Simulation summary

CaZnLaAg (P4mm)
functional: DFT (PBEsol)
stiffness matrix element C33: 68.97 GPa
stiffness matrix element C44: 29.39 GPa
directionally averaged bare plasma frequency: 3.747 eV
intraband plasma frequency ωp (E ∥ ab): 4.234 eV
bare c-axis plasma frequency ωp,c: 2.506 eV
orientation-averaged ρλ product: 14.80 10⁻¹⁶ Ω m²

As1 Ca2 P1 Sn2 (P4mm, tetragonal)
functional: DFT-LDA
stiffness matrix element C33: 112.7 GPa
stiffness matrix element C44: 24.61 GPa
νH: 0.251
polycrystalline longitudinal sound velocity: 4.445 km/s
polycrystalline shear wave velocity: 2.563 km/s
elastic Debye temperature θD: 290.3 K

ordered AlP0.5Sb0.5 (P3m1, trigonal)
functional: r2SCAN meta-GGA
stiffness matrix element C33: 149.3 GPa
stiffness matrix element C44: 31.06 GPa
νH: 0.261
empirical-model Hv: 5.857 GPa
polycrystalline longitudinal sound velocity: 5.882 km/s
polycrystalline shear wave velocity: 3.344 km/s

Hg2Zn2S3Se (R3m)
functional: DFT (PBEsol)
stiffness matrix element C33: 115.7 GPa
stiffness matrix element C44: 19.06 GPa
νH: 0.350
polycrystalline longitudinal sound velocity: 3.816 km/s
polycrystalline shear wave velocity: 1.835 km/s
elastic Debye temperature θD: 216.0 K

C3 N3 Ta2 V4 (P3m1, trigonal)
functional: DFT (PBEsol)
stiffness matrix element C33: 639.5 GPa
stiffness matrix element C44: 98.49 GPa
νH: 0.300
polycrystalline longitudinal sound velocity: 7.440 km/s
polycrystalline shear wave velocity: 3.974 km/s
elastic Debye temperature θD: 628.2 K

RuRhNiAl3 (P4mm)
functional: DFT (PBEsol)
stiffness matrix element C33: 351.7 GPa
stiffness matrix element C44: 116.8 GPa
directionally averaged bare plasma frequency: 4.374 eV
intraband plasma frequency ωp (E ∥ ab): 4.611 eV
bare c-axis plasma frequency ωp,c: 3.858 eV
orientation-averaged ρλ product: 16.35 10⁻¹⁶ Ω m²

Cu1 Nb5 (P4/mmm, tetragonal)
functional: DFT (PBEsol)
stiffness matrix element C33: 270.6 GPa
stiffness matrix element C44: 31.65 GPa
νH: 0.390
polycrystalline longitudinal sound velocity: 5.210 km/s
polycrystalline shear wave velocity: 2.211 km/s
elastic Debye temperature θD: 292.1 K

Al2 In3 N1 Sb4 (R3m, rhombohedral)
functional: DFT (PBEsol)
stiffness matrix element C33: 100.2 GPa
stiffness matrix element C44: 18.01 GPa
νH: 0.356
polycrystalline longitudinal sound velocity: 3.694 km/s
polycrystalline shear wave velocity: 1.745 km/s
elastic Debye temperature θD: 192.1 K

Al5 Cu2 Ni2 Ru1 (P4mm, tetragonal)
functional: DFT (PBEsol)
stiffness matrix element C33: 248.4 GPa
stiffness matrix element C44: 109.6 GPa
νH: 0.277
polycrystalline longitudinal sound velocity: 6.564 km/s
polycrystalline shear wave velocity: 3.645 km/s
elastic Debye temperature θD: 520.7 K

C1 In1 Sc2 Y1 (P4/mmm, tetragonal)
functional: DFT (PBEsol)
stiffness matrix element C33: 217.7 GPa
stiffness matrix element C44: 68.81 GPa
νH: 0.182
polycrystalline longitudinal sound velocity: 6.279 km/s
polycrystalline shear wave velocity: 3.913 km/s
elastic Debye temperature θD: 473.9 K

I1 Li1 O6 Sr2 (R-3, rhombohedral)
functional: DFT (PBEsol)
stiffness matrix element C33: 181.5 GPa
stiffness matrix element C44: 41.52 GPa
νH: 0.399
polycrystalline longitudinal sound velocity: 4.530 km/s
polycrystalline shear wave velocity: 1.860 km/s
elastic Debye temperature θD: 271.1 K

Cr1 Fr1 S2 (R-3m, rhombohedral)
functional: r2SCAN meta-GGA
stiffness matrix element C33: 113.6 GPa
stiffness matrix element C44: 31.65 GPa
maximum spin magnetic moment on a single atom: 3.033 μ_B
νH: 0.236
polycrystalline longitudinal sound velocity: 4.222 km/s
polycrystalline shear wave velocity: 2.480 km/s

MgNb2Ir3 (P4/mmm)
functional: DFT (PBEsol)
stiffness matrix element C33: 281.7 GPa
stiffness matrix element C44: 121.9 GPa
directionally averaged bare plasma frequency: 6.369 eV
intraband plasma frequency ωp (E ∥ ab): 6.740 eV
bare c-axis plasma frequency ωp,c: 5.554 eV
orientation-averaged ρλ product: 7.421 10⁻¹⁶ Ω m²

Zr2SnC MAX phase (P63/mmc)
functional: RPBE
stiffness matrix element C33: 216 GPa
stiffness matrix element C44: 83.8 GPa
stiffness matrix element C66: 78.9 GPa

Au3 W2 Zn1 (P4/mmm, tetragonal)
functional: DFT (PBEsol)
stiffness matrix element C33: 251.7 GPa
stiffness matrix element C44: 74.17 GPa
directionally averaged bare plasma frequency: 6.132 eV
intraband plasma frequency ωp (E ∥ ab): 6.951 eV
bare c-axis plasma frequency ωp,c: 4.019 eV
orientation-averaged ρλ product: 8.643 10⁻¹⁶ Ω m²

DyVO4 (I41/amd)
functional: LAK
stiffness matrix element C33: 313 GPa
stiffness matrix element C44: 47.8 GPa
stiffness matrix element C66: 19.6 GPa
lab value: C66 = 15 GPa